Simulation summary

With HSE06 hybrid DFT, we obtain for UIr (space group P2₁/c) (ε_[010] = +4.5%, uniaxial) a net magnetization of 1.01 μB/atom. Experimentally, unstrained UIr (P21/c) has a saturation moment per atom of 0.25 μB (2 K, magnetisation along the easy axis).
Calculations on InZrS₂ (space group P3̄m1) with r2SCAN meta-GGA yield a net magnetization of 0.00 μB/atom.
With r2SCAN+U, we obtain for CuMgCoO₄ (space group Imma) a net magnetization of 0.00 μB/atom.
Calculations on As2I4 (space group P-1) with r2SCAN+rVV10 yield a net magnetization of 0.00 μB/atom.
With r2SCAN+D4, we obtain for C14H6N6Se (space group P1) a net magnetization of 0.00 μB/atom.
Calculations on NiGa₂O₄ (space group P3̄m1) with rVV10+SOC yield a net magnetization of 0.28 μB/atom.
With DFT-LDA, we obtain for CrSCl (space group Pmmn) (biaxially strained by +1% in the (001) plane, cell otherwise fixed) a net magnetization of 1.00 μB/atom.
With r2SCAN meta-GGA, we obtain for Ni₄Rh₃Ir (space group C2/m) a net magnetization of 0.88 μB/atom.
Calculations on LiAsSe₂ (space group Cc) with r2SCAN+rVV10 yield a net magnetization of 0.00 μB/atom.
Calculations on Sr₂₀La₇O₂₆ (space group Fm3̄m) with r2SCAN meta-GGA yield a net magnetization of 0.00 μB/atom.
Calculations on W2MnB2 (space group Immm) with r2SCAN meta-GGA yield a net magnetization of 0.41 μB/atom.
With r2SCAN meta-GGA, we obtain for RhSi (space group P21/c) a net magnetization of 0.00 μB/atom.
Calculations on VRu₅ZrN₇ (space group R3m) (at the lattice parameters of VTi₅ZrN₇) with r2SCAN+rVV10 yield a net magnetization of 0.23 μB/atom.
Calculations on ordered HfCoIrGa₀.₅Al₀.₅ (space group P4̄m2) with r2SCAN meta-GGA yield a net magnetization of 0.00 μB/atom.
With r2SCAN meta-GGA, we obtain for Sn2NiF6 (space group Cmce) a net magnetization of 0.22 μB/atom.
Calculations on CdMnCrS4 (space group Imma) with r2SCAN meta-GGA yield a net magnetization of 1.00 μB/atom.
Calculations on ordered MgMnS₁.₅Se₀.₅ (space group Cm) (ε_[001] = +1%, uniaxial) with TASK yield a net magnetization of 0.00 μB/atom.
With DFT (PBEsol), we obtain for MnNb35N18 (space group Cm) a net magnetization of 0.00 μB/atom.
Calculations on MoCo₃Ni₁₂ (space group P4/mmm) with r2SCAN meta-GGA yield a net magnetization of 0.00 μB/atom.
With r2SCAN meta-GGA, we obtain for Sc₃RuC₄ (space group Immm) a net magnetization of 0.00 μB/atom.
Calculations on SrZrCo₂ (space group P4/mmm) with r2SCAN meta-GGA yield a net magnetization of 0.36 μB/atom.
Calculations on HfMnAs₂ (space group P3̄m1) with r2SCAN meta-GGA (remark: the magnetic order is undecided) yield a net magnetization of 1.07 μB/atom.
Calculations on Al₂Si₂O₇ (space group C2/c) with HSE06 hybrid DFT yield a net magnetization of 0.00 μB/atom.
Calculations on Cr₃AlC₂ (space group P6₃/mmc) with r2SCAN meta-GGA yield a net magnetization of 0.39 μB/atom.
Calculations on RuCo₂Cu (space group I4̄m2) with rev-vdW-DF2 yield a net magnetization of 1.11 μB/atom.
Calculations on PuGe (space group Pnma) (biaxially strained by +1.5% in the (100) plane, cell otherwise fixed) with DFT (PBEsol) yield a net magnetization of 2.92 μB/atom.
Calculations on Zr₃₆GaGe₁₇N₁₈ (space group P6̄m2) with r2SCAN meta-GGA yield a net magnetization of 0.00 μB/atom.
With r2SCAN meta-GGA, we obtain for SrCuScF6 (space group P-1) a net magnetization of 0.00 μB/atom.
Calculations on Li₂ScGe₂ (space group I4/mmm) with r2SCAN meta-GGA yield a net magnetization of 0.00 μB/atom.
With r2SCAN+rVV10, we obtain for CsCl-type ThBi a net magnetization of 0.36 μB/atom.
Calculations on MnRh (space group Pm3̄m) with DFT (PBEsol) (remark: doubtful: a reported test of magnetic order or of stability may not show what is said of it) yield a net magnetization of 2.02 μB/atom.
Calculations on C₂₂H₄₀N₆NiO₂ (space group P1̄) with r2SCAN+rVV10 yield a net magnetization of 0.03 μB/atom.